DFT results

Ba3SeS2 in P-3m1 by r2SCAN+rVV10 -> stiffness coefficient c11 76.5 GPa, stiffness coefficient c12 24.4 GPa, stiffness coefficient c13 32.8 GPa, stiffness coefficient c33 68.0 GPa, stiffness coefficient c44 34.7 GPa, stiffness coefficient c14 11.9 GPa
Pb4Mg3Se2Te5 in R3m by AM05 -> theoretical Eg (direct) 0.988 eV
Ta2RhPd in I4/mmm by r2SCAN -> density of electronic states at εF 0.72 per eV per atom
CePd2In4 in Pnma by r2SCAN -> magnetic moment per atom 0.0 μB per atom
Sc2Mg2Co in I4/mmm by r2SCAN -> theoretical VBM–CBM gap 0.0 eV
tetragonal AlGaAs2(112) [zincblende (110)]/tetragonal CdSiAs2(110) stack, coincidence cell 3 by r2SCAN+rVV10 -> interface separation work (W_sep) 1.61 J m-2, closest atomic contact across the interface 2.40 angstrom, interfacial dipole 0.08 eV
tavorite lithium iron sulfate fluoride in P-1 by r2SCAN+U -> average second-order on-site IFC of Li atoms 59 N/m, average second-order on-site IFC of Fe atoms 174 N/m, average second-order on-site IFC of S atoms 1233 N/m, average second-order on-site IFC of O atoms 361 N/m, average second-order on-site IFC of F atoms 111 N/m
LiScSeS in P3m1 by r2SCAN -> bulk elastic modulus 51 GPa
ordered In0.25Al0.75As in P-43m, oxygen-for-arsenic substitution, at the chemical potential limit most favorable to the defect by r2SCAN with HSE06 band edges -> charge-state +1 formation energy (EF at the VB maximum) 1.95 eV, charge-state 0 formation energy (EF at the VB maximum) 3.15 eV, charge-state -1 formation energy (EF at the VB maximum) 4.02 eV
NbWFe4 in P-3m1 by r2SCAN -> bulk elastic modulus 203 GPa
Ca6RhPd5 in Cmmm by r2SCAN -> minimum Ca–Rh interatomic distance 2.99 angstrom, minimum Ca–Pd interatomic distance 3.00 angstrom
niobium monophosphide (NbP) in I4_1md by HSE06 with spin–orbit coupling -> S (undoped, τ ∝ 1/DOS, 300 K) 18 μV K⁻¹, S (undoped, τ ∝ 1/DOS, 600 K) 16 μV K⁻¹, S (undoped, τ ∝ 1/DOS, 900 K) 14 μV K⁻¹
La4SiO8 in Pnma, at 300 K by r2SCAN -> lattice contribution to the thermal conductivity parallel to a 1.5 W/(m K), b-axis lattice thermal conductivity 2.4 W/(m K), phonon thermal conductivity parallel to c 2.7 W/(m K)
Cs3K(O2)3 in R-3c by r2SCAN -> 2p-projected local density of states at the Fermi level per eV per oxygen atom 1.65
Ba2Pb2CuFeO6 in Pnc2 by r2SCAN+U -> bulk elastic modulus 75 GPa
Hf6C5O in C2/m by r2SCAN -> lattice constant a 5.671 angstrom, lattice parameter b 9.815 angstrom, length of lattice vector c 5.667 angstrom, crystal density 12.82 g/cm^3, average nearest-neighbor distance 2.274 angstrom, interaxial angle β in the conventional cell 109.5 deg
IrPd4In5 in P4/mmm by r2SCAN -> 5d orbital population per Ir atom (occupied states) 8.2, DOS-weighted average of E − EF over occupied Ir 5d states -2.79 eV, 4d orbital population per Pd atom (occupied states) 9.4, DOS-weighted average of E − EF over occupied Pd 4d states -3.39 eV, 5s orbital population per In atom (occupied states) 1.0, DOS-weighted average of E − EF over occupied In 5s states -6.99 eV
cubic YRh2(100)/cubic MgS(100) stack by r2SCAN+rVV10 (remark: this method failed a lab check: work of separation) -> interface separation energy 1.42 J m-2
CuAu3O6 in P1, temperature: 300, mass of: Au, mass: 63.5 by Boltzmann equation in r2SCAN, with Au's mass set to 63.5 -> relative coherence contribution to the lattice thermal conductivity at 300 K (BTE, r2SCAN, one element's mass changed) 0.30 %, r2SCAN BTE 4ph share of heat-carrying phonon scattering at T = 300 K with mass substitution on one element 3.9 %, phonon mean free path at 50% cumulative lattice thermal conductivity at 300 K (BTE, r2SCAN, one element's mass changed) 128.1 nm, κL along a at 300 K (BTE, r2SCAN, one element's mass modified) 17.39 W/(m K), b-axis lattice thermal conductivity at 300 K (BTE, r2SCAN) with the atomic mass of one element changed 34.64 W/(m K), r²SCAN Boltzmann transport lattice thermal conductivity κ_lat along c at 300 K with an artificial mass for one element 39.20 W/(m K)
Ag2In2SeS3 in C2, electrons by HSE06 with spin–orbit coupling -> absolute Seebeck coefficient S(T = 900 K) at doping level N = 1e+18 cm⁻³ -401 μV K⁻¹, absolute Seebeck coefficient S(T = 900 K) at doping level N = 1e+19 cm⁻³ -213 μV K⁻¹, absolute Seebeck coefficient S(T = 900 K) at doping level N = 1e+20 cm⁻³ -77 μV K⁻¹
CdSiN2 in I-42d, absolute temperature 600 K by r2SCAN -> cubic-to-harmonic force ratio in percent at classical thermal displacements 18, percentage contribution of four-phonon processes to the scattering of heat-carrying phonons 10, percentage of κ_lat carried by phonon coherences 3
wolframite-type magnesium molybdate, indium-for-molybdenum substitution, 1 out of 4 by r2SCAN (remark: doubtful) -> theoretical maximum gap around the Fermi energy 1.646 eV [lab value: MgMoO4 (C2/m): optical gap 4.97 eV (the energy at which the edge's Urbach tails converge, from 100 to 500 K, by optical absorption, on a single crystal)]
tungstia (WO3) in Pm-3m, free carriers (electrons) by HSE06 with spin–orbit coupling -> absolute Seebeck coefficient S(T = 300 K) at doping level N = 1e+18 cm⁻³ -414 μV K⁻¹, absolute Seebeck coefficient S(T = 300 K) at doping level N = 1e+19 cm⁻³ -226 μV K⁻¹, absolute Seebeck coefficient S(T = 300 K) at doping level N = 1e+20 cm⁻³ -107 μV K⁻¹, absolute Seebeck coefficient S(T = 300 K) at doping level N = 1e+21 cm⁻³ -43 μV K⁻¹
ordered Mg1.5Zn1.5Al4 in Immm by r2SCAN (remark: metallic, and in good metals electrons carry most of the heat) -> Pugh's ratio B/G 2.93, longitudinal acoustic velocity 5.47 km/s, transverse speed of sound 2.65 km/s, Debye-averaged speed of sound 2.98 km/s, characteristic Debye temperature Θ 341 K, minimum phonon thermal conductivity 0.89 W/(m K)
TiVCr4 in F-43m by r2SCAN (remark: without LO-TO splitting) -> ω_max(Γ) 446 cm^-1
ordered Mg0.75Zn0.25In3 in P4/mmm by r2SCAN -> shear modulus of elasticity 8.0 GPa, modulus of elasticity 22.8 GPa, Poisson's ratio (μ) 0.42, crystal density 6.54 g/cm^3, bulk modulus of elasticity 45.3 GPa, universal elastic anisotropy (AU) 0.68
Cr2Pd2C, (10-11) slab, thickness ≈ 7 Å, indices referred to the ordered cell, Fe substituted for the outermost Cr by r2SCAN -> magnetic moment per atom 1.0 μB per atom
Y2CuSi3 in P6/mmm by r2SCAN -> shear modulus of elasticity 77.0 GPa, modulus of elasticity 186 GPa, Poisson's ratio (μ) 0.21, crystal density 4.82 g/cm^3, bulk modulus of elasticity 102 GPa, universal elastic anisotropy (AU) 0.16
La2Pd3Ga4Ge in P-4m2 by r2SCAN -> 4p-projected local density of states at the Fermi level per eV per germanium atom 0.24
Si–Te–Se glass (38 at.% Si, 37 at.% Te and 25 at.% Se) by r2SCAN+rVV10 (remark: a learned potential made the glass) -> mass per unit volume 3.799 g/cm^3, modulus of elasticity 16.750 GPa, average atomic coordination 2.777, average bond distance 2.432 angstrom, formation energy relative to the pure elements -0.130 eV atom⁻¹
Cu2CaSiS3Se in Cm by r2SCAN -> average volume per atom 20 Å^3/atom
2H-moly disulfide, gadolinium-for-molybdenum substitution by DD-RSH-CAM (remark: further charges may be stable; 4f levels left out) -> acceptor ionization energy (−/0) 0.10 eV, (−/0) defect level below the bottom of the conduction band 1.38 eV